First-principles data

Ni3Sn-type ZrNi3, compare: elements by DFT (PBEsol) -> volume calculated with the PBEsol functional 12.62 Å³/atom, PBEsol formation energy -0.493 eV atom⁻¹; vs observed: volume 13.27 Å³/atom (diffraction)